Computed values

Task: estimate the r2SCAN+rVV10 result for tungsten carbide (10-10) on aluminum nitride (10-10).
Answer: shortest interfacial contact distance 1.57 Å and dipole-induced potential shift at the interface 1.45 eV

Q: What does r²SCAN give for hexagonal Laves phase MgIr2?
A: The λ is 0.65, the partial λ of the lowest three phonon branches relative to λ_tot is 21 %, the critical temperature for superconductivity is 2.6 K, the superconducting critical temperature T_c (anisotropic calculation) is 3.2 K, the T_c^McMillan is 2.8 K and the T_c^AD is 2.9 K.

Task: estimate the HSE06 result for the (10-12) surface of LuCuS2 (P3m1) (ending in S over Cu, from the bulk band edges).
Answer: surface ionization potential 5.5 eV

Q: What does r²SCAN give for Na2LiUS4 (P2/m)?
A: The density-of-states mass of conduction electrons is 7.8 m_e, the 300 K effective density of conduction-band states N_C is 5.5e+20 per cm³, the energy difference from the first conduction band to the next with the same spin is 0.01 eV, the effective hole mass for density of states calculations is 29 m_e, the effective density of states in the valence band at 300 K is 3.9e+21 per cm³ and the splitting between the top valence band and the next same-spin band is 0.30 eV.

Q: What does r²SCAN give for Yb2Cu2Al (Immm)?
A: The reflectance at 450 nm is 67 %, the reflectance at 550 nm is 71 %, the reflectance at 633 nm is 71 % and the reflectance at 650 nm is 71 %.

Task: estimate the r²SCAN result for La(SeO3)F (P21/m) (remark: elastically unstable).
Answer: stiffness coefficient c44 7.3 GPa, stiffness coefficient c55 6.5 GPa, stiffness coefficient c66 4.2 GPa, stiffness coefficient c15 -0.5 GPa, stiffness coefficient c25 -6.5 GPa and stiffness coefficient c35 -16.5 GPa

Q: What does r²SCAN give for Mg3ZrTi2N6 (C2/m) (remark: has imaginary modes)?
A: The wavenumber of the most imaginary phonon mode is -42 cm⁻¹ and the maximum phonon wavenumber is 721 cm⁻¹.

Task: estimate the rVV10 result for α-krypton difluoride.
Answer: min. optical phonon freq. at Γ (imag. as negative) 136.3 cm⁻¹

Task: estimate the r²SCAN result for NbV2Al4 (I4/mmm).
Answer: Nb-site V_zz 3.79 ×10²¹ V/m², η_Q(Nb) 0.00, Nb NQCC (absolute value) 29.3 MHz, highest zero-field quadrupole resonance frequency of the Nb nuclei 4.88 MHz, V-site V_zz -5.07 ×10²¹ V/m² and η_Q(V) 0.00

Task: estimate the HSE06 with spin–orbit coupling result for n-type conduction in zavaritskite (bismuth oxyfluoride) (P4/nmm).
Answer: thermopower at 300 K for a doping level of 1e+18 cm⁻³ -438 μV K⁻¹, thermopower at 300 K for a doping level of 1e+19 cm⁻³ -244 μV K⁻¹, thermopower at 300 K for a doping level of 1e+20 cm⁻³ -86 μV K⁻¹ and thermopower at 300 K for a doping level of 1e+21 cm⁻³ -20 μV K⁻¹

Q: What does r²SCAN give for a neutral Sr vacancy in Sr2MgZn4Si3 (P-4m2) (relative to the pure elements, supercell of 30 atoms)?
A: The energy of formation is 3.2 eV.

Task: estimate the r²SCAN result for LuB4 (P4/mbm).
Answer: average Bader volume per Lu atom 13.4 Å³ and average Bader volume per B atom 8.8 Å³

Task: estimate the HSE06 with spin–orbit coupling result for Al0.5Ga0.5Sb/In0.6875Al0.3125As0.8125Sb0.1875 on In0.9375Al0.0625As(110).
Answer: conduction band discontinuity ΔE_c (positive if higher in In0.6875Al0.3125As0.8125Sb0.1875) -0.864 eV, valence band discontinuity ΔE_v (positive if higher in Al0.5Ga0.5Sb) 0.468 eV, calculated bandgap of Al0.5Ga0.5Sb 1.08 eV and calculated bandgap of In0.6875Al0.3125As0.8125Sb0.1875 0.682 eV

Task: estimate the r2SCAN+rVV10 result for bismuth oxyselenide (103) on AgLaOS(001).
Answer: shortest interfacial contact distance 2.40 Å

Task: estimate the r²SCAN result for HfO2 (P42/nmc).
Answer: Hf-site V_zz 15.5 ×10²¹ V/m², η_Q(Hf) 0.00, Hf NQCC (absolute value) 1264 MHz, highest zero-field quadrupole resonance frequency of the Hf nuclei 271 MHz, O-site V_zz 0.86 ×10²¹ V/m² and η_Q(O) 0.23

Task: estimate the r2SCAN+rVV10 result for K4Mo2O5(O2)3 (P1) (spin polarization neglected).
Answer: volumetric mass density 3.29 g/cm^3 and cohesive energy per atom 4.52 eV per atom

Q: What does r²SCAN give for Na3SnSi3O9F (C2/m) (temp. 600 K)?
A: The cubic force at classical thermal amplitudes (% of harmonic) is 21, the Γ_4ph as a percentage of Γ_total for heat-carrying phonons is 30 and the Wigner coherence term as a percentage of total κ_L is 47.

Task: estimate the PBEsol result for Ti3Mn (Immm).
Answer: min. optical phonon freq. at Γ (imag. as negative) 92.73 cm⁻¹

Q: What does r2SCAN+rVV10 give for Li2Cd(CO3)2 (R-3)?
A: The C-site V_zz is 3.08 ×10²¹ V/m², the η_Q(C) is 0.00, the O-site V_zz is 12.2 ×10²¹ V/m², the η_Q(O) is 0.99, the O NQCC (absolute value) is 7.56 MHz and the highest zero-field quadrupole resonance frequency of the O nuclei is 2.00 MHz.

Task: estimate the r²SCAN result for Li2AgBiBr6 (R3) (+2% (0001) biaxial strain).
Answer: lattice parameter along the a axis 7.176 Å, cell length c 18.94 Å, volumetric mass density 4.778 g/cm^3, mean nearest-neighbor separation 2.756 Å, minimum first-shell distance around Li 2.679 Å and first-shell Li bond distance (max.) 2.985 Å

Task: estimate the LAK result for rock-salt CaSe (Fm-3m).
Answer: calculated E_gap 2.8 eV
Experimentally, it has a band gap of 3.85 eV (NaCl structure, 2 K, indirect, X-Gamma).

Q: What does r²SCAN give for HfNiP (Pnma)?
A: The calculated E_gap is 0.0 eV.

Q: What does r2SCAN+rVV10 give for InBiS3 (Cmc21) (remark: doubtful: it includes the strain energy of another functional's geometry)?
A: The E_f is -0.6 eV per atom.

Task: estimate the r²SCAN result for Ta2Co2GaSb (I-42d) (temp. 600 K).
Answer: phonon frequency below which 50% of the heat is carried 68 cm⁻¹ and phonon frequency below which 90% of the heat is carried 141 cm⁻¹

Q: What does r²SCAN give for Sr5Ga6O14 (P21/c) (temp. 300 K)?
A: The ω at 50% κ_ph accumulation (100 nm grains) is 60 cm⁻¹ and the ω at 90% κ_ph accumulation (100 nm grains) is 291 cm⁻¹.

Q: What does r2SCAN with spin–orbit coupling give for CaAgBi (P63/mmc) (remark: The undoped crystal's own electrons and holes change the coefficient by 10 μV/K or more up to 10²⁰ per cm³ at 300 K, up to 10²⁰ at 600 K and up to 10²⁰ at 900 K, and the second set's often at heavier doping and lower temperature too. Those values, of which some even have their sign reversed, hang on the overlap, and on giving electrons and holes the same relaxation time. r2SCAN can close a real gap. HSE06 gives these bands no gap)?
A: The 300 K intrinsic carrier concentration is 1.6e+20 per cm³, the 600 K intrinsic carrier concentration is 1.8e+20 per cm³ and the 900 K intrinsic carrier concentration is 2.1e+20 per cm³.

Q: What does r2SCAN+rVV10 give for SrSnBr4 (C2/m)?
A: The energy above the convex hull is 56 meV per atom, the cohesive energy per atom is 3.46 eV per atom, the volumetric mass density is 4.14 g/cm^3 and the ΔH_f (incl. SOC) is -1.564 eV per atom.

Task: estimate the r²SCAN result for ZrTi2Co9 (R-3m).
Answer: calculated E_gap 0.0 eV

Task: estimate the r2SCAN+DMFT at 600 K result for copper cobaltite (I41/amd) (double counting: following, kelvin: 600).
Answer: magnetic-ion contribution to the states at the poorer edge of the DMFT gap (0 if there is no gap or a wide band sets it) 17 %

Q: What does r²SCAN give for Sc3Ir2CuAl3 (P-62m)?
A: The plasma frequency ω_p is 4.49 eV, the RMS Fermi velocity is 4.44 ×10⁵ m/s, the product of resistivity and mean free path is 12.2 ×10⁻¹⁶ Ω m², the lowest free-carrier plasma energy is 3.14 eV, the largest principal plasma frequency is 6.39 eV and the ρλ product along the best axis is 6.84 ×10⁻¹⁶ Ω m².

Q: What does r2SCAN+U give for the (11-1) surface of Gd2Mo3O12 (C2/c)?
A: The γ_surf is 0.5 J m⁻².

Task: estimate the HSE06 result for UAu2 (P6/mmm) (remark: not the ground state; doubtful: it relaxed to a cell whose proportions differ from the given one's by over 8%).
Answer: mean atomic volume 21 Å^3/atom
Experimentally, it has a volume of 20.31 Å³/atom (diffraction).